We ran DFT-r2SCAN on NiAuSn2 [Pmmn] and found that its lattice parameter along the a axis is 3.920 Å, its b-axis lattice constant is 4.516 Å, its c-axis lattice parameter is 9.028 Å, its volumetric mass density is 10.25 g/cc, its average nearest-neighbor distance ⟨d_NN⟩ is 2.637 Å and its shortest interatomic contact is 2.592 Å.
We ran DFT-PBEsol on GdNiO2 [R-3m] and found that its lattice parameter along the a axis is 3.623 Å, its c-axis lattice parameter is 16.43 Å, its volumetric mass density is 6.615 g/cc and its average nearest-neighbor distance ⟨d_NN⟩ is 1.902 Å.
When Co₂NiGe₂ [#160] (8 GPa) is calculated with DFT-r2SCAN, the lattice parameter along the a axis is 3.842 Å, the c-axis lattice parameter is 13.24 Å, the volumetric mass density is 9.472 g/cc, the average nearest-neighbor distance ⟨d_NN⟩ is 2.331 Å, the d_min(Co–first shell) is 2.307 Å and the longest Co–neighbour distance in the first coordination sphere is 2.971 Å.
We ran DFT-r2SCAN on B₃AlP₃As [#38] (3 GPa) and found that its lattice parameter along the a axis is 3.364 Å, its b-axis lattice constant is 6.878 Å, its c-axis lattice parameter is 9.741 Å, its volumetric mass density is 3.349 g/cc, its average nearest-neighbor distance ⟨d_NN⟩ is 2.055 Å and its d_min(As–first shell) is 2.028 Å.
When CsBiGeS₄ [#14] is calculated with r2SCANh, the lattice parameter along the a axis is 6.639 Å, the b-axis lattice constant is 7.006 Å, the c-axis lattice parameter is 19.267 Å and the interaxial angle β is 111.39 deg.
When Ni2AgCu5 [C2/m] (+1% biaxial strain in the (010) plane) is calculated with DFT-PBEsol, the lattice parameter along the a axis is 16.87 Å, the b-axis lattice constant is 2.545 Å, the c-axis lattice parameter is 4.445 Å, the volumetric mass density is 9.476 g/cc, the average nearest-neighbor distance ⟨d_NN⟩ is 2.495 Å and the d_min(Cu–first shell) is 2.470 Å.
We ran DFT-r2SCAN on CrB-type NbB (uniaxially strained by +2% along [100]) and found that its lattice parameter along the a axis is 3.362 Å, its b-axis lattice constant is 8.711 Å, its c-axis lattice parameter is 3.150 Å, its volumetric mass density is 7.468 g/cc, its average nearest-neighbor distance ⟨d_NN⟩ is 2.149 Å and its d_min(Nb–first shell) is 2.424 Å. As measured, NbB (Cmcm) has a = 3.298, b = 8.724, c = 3.166 Å (diffraction, on the paper's own axes). As measured, unstrained NbB (Cmcm) has a density of 7.5 g/cm³.
We ran r2SCAN+rVV10 on GeClBr [#12] and found that its lattice parameter along the a axis is 12.16 Å, its b-axis lattice constant is 3.902 Å, its c-axis lattice parameter is 7.408 Å, its volumetric mass density is 3.610 g/cc, its average nearest-neighbor distance ⟨d_NN⟩ is 2.463 Å and its lattice parameter β (conventional cell) is 100.2 deg.
When Cu₈Ge [#139] is calculated with DFT-r2SCAN, the lattice parameter along the a axis is 7.615 Å, the c-axis lattice parameter is 3.684 Å, the volumetric mass density is 9.033 g/cc and the average nearest-neighbor distance ⟨d_NN⟩ is 2.520 Å.
We ran DFT-HSE06 on hexagonal La₂O₃ [#164] and found that its lattice parameter along the a axis is 3.917 Å, its c-axis lattice parameter is 6.137 Å, its volumetric mass density is 6.634 g/cc, its average nearest-neighbor distance ⟨d_NN⟩ is 2.429 Å, its d_min(La–first shell) is 2.355 Å and its longest La–neighbour distance in the first coordination sphere is 2.724 Å. When it is measured, a = 3.937, c = 6.13 Å (hexagonal) and the density is 6.51 g/cm³ (theoretical full density).
When V₄Au₂CN [#164] is calculated with DFT-r2SCAN, the lattice parameter along the a axis is 2.933 Å, the c-axis lattice parameter is 13.18 Å, the volumetric mass density is 10.55 g/cc, the average nearest-neighbor distance ⟨d_NN⟩ is 2.196 Å and the shortest interatomic contact is 1.979 Å.
When Li₂CaPbCl₆ [#146] is calculated with DFT-r2SCAN, the lattice parameter along the a axis is 6.798 Å and the c-axis lattice parameter is 18.09 Å.
We ran DFT-r2SCAN on InMoO4F [C2/m] (+1.5% uniaxial strain along [001]) and found that its lattice parameter along the a axis is 9.102 Å, its b-axis lattice constant is 7.109 Å, its volumetric mass density is 4.059 g/cc, its average nearest-neighbor distance ⟨d_NN⟩ is 1.859 Å, its d_min(F–first shell) is 2.105 Å and its longest F–neighbour distance in the first coordination sphere is 2.120 Å.
When AgZnGaS₃ [#8] ((001) in-plane biaxial strain of +1%) is calculated with DFT-HSE06, the lattice parameter along the a axis is 13.12 Å, the b-axis lattice constant is 3.860 Å, the c-axis lattice parameter is 5.628 Å, the volumetric mass density is 4.397 g/cc, the average nearest-neighbor distance ⟨d_NN⟩ is 2.330 Å and the d_min(Zn–first shell) is 2.312 Å.
When Ta substituting for V (next to 12 Co) in V3Co7 [C2/m] (1 in 9) is calculated with DFT-PBEsol, the lattice parameter along the a axis is 12.74 Å, the b-axis lattice constant is 3.507 Å, the c-axis lattice parameter is 4.948 Å, the average of the 12 shortest interatomic distances from the doping site is 2.533 Å and the per-atom volume change ΔV/V_0 is 1.502 %.
We ran DFT-r2SCAN on Cs₅AuO₂Se [#123] and found that its lattice parameter along the a axis is 5.900 Å and its c-axis lattice parameter is 9.697 Å.
We ran DFT-r2SCAN on gold substituting for platinum in MgLaPt [#129] (1-in-8 replacement) and found that its lattice parameter along the a axis is 4.272 Å, its c-axis lattice parameter is 7.827 Å, its average of the 9 shortest interatomic distances from the doping site is 3.062 Å and its per-atom volume change ΔV/V_0 is 0.932 %.
When NaYS2 [R3m] is calculated with DFT-r2SCAN, the lattice parameter along the a axis is 3.941 Å, the c-axis lattice parameter is 20.68 Å, the volumetric mass density is 3.152 g/cc and the average nearest-neighbor distance ⟨d_NN⟩ is 2.787 Å.
We ran DFT-r2SCAN on Zn₄SSe₃ [#8] and found that its lattice parameter along the a axis is 13.12 Å, its b-axis lattice constant is 3.957 Å, its c-axis lattice parameter is 6.854 Å, its volumetric mass density is 5.027 g/cc, its average nearest-neighbor distance ⟨d_NN⟩ is 2.393 Å and its lattice parameter β (conventional cell) is 100.0 deg.
When tin substituting for tantalum (site 1 of 2) in HfTa₂MoC₄ [#119] (doped with 10% tin) is calculated with DFT-r2SCAN, the lattice parameter along the a axis is 4.495 Å, the c-axis lattice parameter is 8.983 Å, the average of the 6 shortest interatomic distances from the doping site is 2.284 Å and the per-atom volume change ΔV/V_0 is 1.130 %.
When C₂₈H₁₆N₂ [#15] is calculated with r2SCAN+D3(BJ), the lattice parameter along the a axis is 10.87 Å, the b-axis lattice constant is 23.83 Å, the c-axis lattice parameter is 7.126 Å, the volumetric mass density is 1.381 g/cc, the average nearest-neighbor distance ⟨d_NN⟩ is 1.162 Å and the lattice parameter β (conventional cell) is 97.46 deg. In the lab, it shows a = 11.053, b = 23.965, c = 7.263 Å (190 K, on the paper's own axes).
We ran optB86b-vdW on cadmium thiogallate (CdGa₂S₄) and found that its lattice parameter along the a axis is 5.550 Å and its c-axis lattice parameter is 10.239 Å. When CdGa2S4 (I-4) is measured, a = 5.577, c = 10.08 Å (defect chalcopyrite, 298 K).
We ran r2SCAN+D3(BJ) on Bi2TeI [R-3m] (-2.4% biaxial strain in the (0001) plane) and found that its lattice parameter along the a axis is 4.276 Å, its c-axis lattice parameter is 56.92 Å, its volumetric mass density is 7.433 g/cc, its average nearest-neighbor distance ⟨d_NN⟩ is 3.079 Å, its d_min(I–first shell) is 3.261 Å and its longest I–neighbour distance in the first coordination sphere is 3.261 Å. Experimentally, unstrained Bi2TeI (R-3m) has a = 4.38 Å (XRD).
We ran DFT-r2SCAN on Pt₂PdTe₆ [#162] and found that its lattice parameter along the a axis is 7.027 Å, its c-axis lattice parameter is 5.383 Å, its volumetric mass density is 9.105 g/cc, its average nearest-neighbor distance ⟨d_NN⟩ is 2.706 Å and its shortest interatomic contact is 2.703 Å.